First-principles data

Mn5Si3-type pentatantalum trisilicide / PBEsol / volume 16 Å³ per atom [lab value: Ta5Si3 (I4/mcm): volume 15.44 Å³/atom (diffraction)]
SrFe2O4·H2O (space group Cm) / r2SCAN+rVV10 / energy of formation -1.8 eV per atom
Ac<sub>4</sub>As<sub>3</sub>Br (space group Pm-3m) / r2SCAN+rVV10 / net moment 0.0 μB per atom
ZrSi<sub>2</sub>N<sub>4</sub> (space group P2<sub>1</sub>/m) / HSE06@PBE / calculated smallest direct gap 3.272 eV
ZrGeSi (space group Cmcm) / r²SCAN / energy of formation -0.6 eV per atom
4H-gallium selenide / r2SCAN+D3(BJ) / calculated band gap 1.4 eV [lab value: GaSe (P63mc): band gap 2.3 eV (film, 3 layers, 77 K, scanning tunnelling spectroscopy)]
MnCoGa4 (space group P42/mmc) / r²SCAN / spin polarisation of a current along its best direction 0.0 % / largest altermagnetic splitting 0.00 eV / mean altermagnetic splitting 0.000 eV / lead of the best altermagnetic order over the best other -131.6 meV per magnetic atom
HfCu<sub>2</sub>P<sub>2</sub> (space group P-3m1) / phonons alone in r2SCAN, at 300 K / mean free path of electrons at 300 K in r2SCAN 20.0 nm
B2 PdCu (space group Pm-3m), +2% uniaxial strain along [110] / MEAM (force field) / volume 13 Å³ per atom [lab value: unstrained PdCu (Pm-3m): volume 13.34 Å³/atom (diffraction)]
diamond (carbon), +2% biaxial strain in the (001) plane / PBEsol / volume 6 Å³ per atom [lab value: unstrained C (Fd-3m): volume 5.67 Å³/atom (313 K, diffraction)]
SrSi2B2O8 (space group Pnma) / r2SCAN, of the electrons alone, at long wavelengths / birefringence 0.007 / refractive index 1.640 [lab value: refractive index 1.632 (at 589 nm, greatest principal value)]
ordered Rb<sub>0.25</sub>K<sub>0.75</sub>I (space group Pm-3m) / PET-OMAD-S (machine-learned potential) / volume 44 Å³ per atom